HISS run on hexagonal Ni3Au2Bi (P-6m2, no. 187) finished: atomic volume = 16 Å³ per atom
r2SCAN run on orthorhombic Tl2Cu2SiTe4 (Ibam, no. 72) finished: atomic volume = 29 Å³ per atom
HSE06 run on orthorhombic CsKHgPb (Ama2, no. 40) finished: atomic volume = 45 Å³ per atom
r2SCAN run on HfZr5Pd6 (C2/m) finished: atomic volume = 18 Å³ per atom
PBEsol run on hexagonal Zr2Fe3Si (P63/mmc, no. 194) finished: atomic volume = 14 Å³ per atom
r2SCAN run on hcp Mn (P63/mmc), no spin finished: atomic volume = 10 Å³ per atom; vs expt.: Mn (I-43m): volume = 12.20 Å³/atom (diffraction)
r2SCAN run on tetragonal Ca2Au3AlGe4 (P-4m2, no. 115) finished: atomic volume = 20 Å³ per atom
PBEsol run on monoclinic HfTa2Se4 (C2/m, no. 12) finished: atomic volume = 20 Å³ per atom
HSE06+D3 run on orthorhombic CdBeTe2 (Pna21, no. 33) finished: atomic volume = 27 Å³ per atom
r2SCAN run on WPtGa4 (F222) finished: atomic volume = 15 Å³ per atom
r2SCAN run on hexagonal Zr4AlPN2 (P-6m2, no. 187) finished: atomic volume = 16 Å³ per atom
r2SCAN run on CsTlF3 (Fm-3m) finished: atomic volume = 22 Å³ per atom
r²SCAN+rVV10 run on monoclinic C10H2F4 (P21/c, no. 14) finished: atomic volume = 12 Å³ per atom; vs expt.: volume = 12.46 Å³/atom (180 K, diffraction)
TM run on tetragonal Rh3IrAl4 (P4/mmm, no. 123), external pressure of 10 GPa finished: atomic volume = 13 Å³ per atom
r2SCAN run on tetragonal Ag2Zn9Al (P4/mmm, no. 123) finished: atomic volume = 15 Å³ per atom
r2SCAN run on tetragonal YMg2Ni2 (I4/mmm, no. 139) finished: atomic volume = 18 Å³ per atom
r2SCAN run on trigonal Mg3Pd4Ga2 (P-3m1, no. 164) finished: atomic volume = 15 Å³ per atom
PET-MAD-S 1.6 (machine-learned potential) run on BaIn2Ga2 (I4/mmm), +1.2% biaxial strain in the (110) plane finished: atomic volume = 26 Å³ per atom
PET-OMat-S (machine-learned potential) run on tetragonal Ca2RuGaN (P4/mmm, no. 123) finished: atomic volume = 19 Å³ per atom
HSE03 run on monoclinic La8SiGe7 (Cm, no. 8) finished: atomic volume = 27 Å³ per atom
r²SCAN+rVV10 run on monoclinic Ag3PuI2Cl6 (C2/m, no. 12) finished: atomic volume = 28 Å³ per atom
PBEsol run on monoclinic ZnCd2C3N6 (C2/m, no. 12), (010)-plane biaxial strain: +2% finished: atomic volume = 12 Å³ per atom
PET-OMAD-S (machine-learned potential) run on wurtz-stannite copper zinc silicon sulfide finished: atomic volume = 18 Å³ per atom; vs expt.: volume = 18.26 Å³/atom (296 K, diffraction)
PBEsol run on vacancy-ordered double perovskite rubidium hexaiodoplatinate finished: atomic volume = 38 Å³ per atom; vs expt.: volume = 39.20 Å³/atom (diffraction)
r²SCAN+rVV10 run on orthorhombic LaPoI (Pmmn, no. 59) finished: atomic volume = 44 Å³ per atom
r2SCAN run on orthorhombic GaAlIn2PAs3 (Pmm2, no. 25) finished: atomic volume = 25 Å³ per atom
r2SCAN run on trigonal MgLaCo2P2 (P-3m1, no. 164) finished: atomic volume = 16 Å³ per atom
r²SCAN+rVV10 run on rhombohedral PtIn2Se5 (R-3m, no. 166) finished: atomic volume = 23 Å³ per atom
PET-OMAD-S+D3(BJ) (machine-learned potential) run on C6H8N2O3 (C2/c), at 3 GPa finished: atomic volume = 7 Å³ per atom; vs expt.: C6H8N2O3 (C2/c) at ambient pressure: volume = 9.15 Å³/atom (120 K, diffraction)
r2SCAN run on rhombohedral Zr2InN (R-3m, no. 166) finished: atomic volume = 17 Å³ per atom
r2SCAN run on orthorhombic Ta5Si (Cmmm, no. 65) finished: atomic volume = 17 Å³ per atom
SevenNet-l3i5 (machine-learned potential) run on wurtzite cadmium telluride (P63mc, no. 186), (11-20)-plane biaxial strain: +2% finished: atomic volume = 37 Å³ per atom; vs expt.: unstrained CdTe (F-43m): volume = 34.01 Å³/atom (diffraction)